| compound | space group | system | functional | result | experiment |
|---|---|---|---|---|---|
| LaZnGa2AlP4O | P3m1 | - | DFT-PBEsol | modulus of rigidity 52 GPa; tensile modulus 130 GPa | - |
| Mg4RhCu | I422 | - | DFT-r2SCAN | DOS(E_F) 0.19 per eV per atom | - |
| C4H18B12 | C2/c | - | r2SCAN+rVV10 | computed E_g 4.30 eV | - |
| Fe4Rh5Au | P4/mmm | - | DFT-r2SCAN | volume 13.9 Å^3/atom | - |
| MgV2O4 | C2/c | - | r2SCAN+U | energy above the convex hull 64 meV atom⁻¹; ρ 4.25 g/cm3 | MgV2O4 (spinel, Fd-3m): density 4.246 g/cm³ (X-ray density) |
| PtSnSe | P213 | at 300 K | DFT-r2SCAN | cutoff frequency for 50% of the phonon heat transport in 100 nm grains 56 cm⁻¹; cutoff frequency for 90% of the phonon heat transport in 100 nm grains 106 cm⁻¹ | - |
| PdAgAuSn2 | P4/nmm | - | DFT-r2SCAN | R(450 nm) 71 %; R(550 nm) 76 %; R(633 nm) 75 %; R(650 nm) 75 % | - |
| TiMo2RuN4 | P-3m1 | - | SevenNet-0 (machine-learned potential) | volume 10.2 Å^3/atom | - |
| SbSe2 | - | neutral Sb monovacancy (V_Sb) in a sheet, 48-atom host supercell | DFT-PBEsol | work function 5.32 eV | - |
| In2SiSe | I-42d | - | the study of doping limits (r2SCAN+rVV10, against HSE06's band edges) | CBM energy minus n-type Fermi-level pinning energy -0.41 eV; p-type Fermi-level pinning energy above the valence-band maximum 0.61 eV; lower of the n-type and p-type doping limits -0.41 eV | - |
| KRb3Li4Te4 | I4mm | -0.5% (001) biaxial strain | HISS | average electron effective mass 0.26 m₀ | - |
| Cr2N | Pbcn | - | DFT-r2SCAN | incompressibility 157 GPa | Cr2N (P-31m): bulk modulus 275 GPa (powder, synchrotron X-ray diffraction in a diamond anvil cell) |